Simulation summary

crystal	space group	case	theory	entropy at 298.15 K [J/(mol K)]	experiment
InAl2SbAs2	P3m1	-	r2SCAN meta-GGA	195.30	-
Ti2N2S	P-3m1	-	DFT (PBEsol)	88.30	-
AlB2-type scandium diboride (ScB2)	P6/mmm	-	PET-OMAD-S (machine-learned potential)	34.62	-
Sc4YN5	I4/m	-	PET-OMAD-S (machine-learned potential)	166.6	-
strontia (SrO)	P6_3/mmc	from an initial WZ structure	DFT-LDA	52.32	SrO (Fm-3m): standard entropy = 54.4 J/(mol K) (298.15 K, evaluated compilation)
hafnium mononitride (HfN)	P6_3/mmc	-	r2SCAN meta-GGA	41.46	HfN (Fm-3m): standard entropy = 45 J/(mol K) (298 K)
ZrNiSi4	R-3m	-	PET-OMAD-S (machine-learned potential)	135.36	-
Ba2CaSe3	P-3m1	-	r2SCAN meta-GGA	254.04	-
WC-type niobium mononitride (NbN)	-	at p = 7.5 GPa	PET-OMAD-S (machine-learned potential)	29.38	NbN (phase not stated) at ambient pressure: standard entropy = 8.25 cal/(mol K) (298 K)
CdGaAsS	R3m	-	PET-OMAD-S (machine-learned potential)	139.04	-
SrTl2P2	P63/mmc	-	PET-OMAD-S (machine-learned potential)	202.75	-
PtAg	P-6m2	-	r2SCAN meta-GGA	82.44	-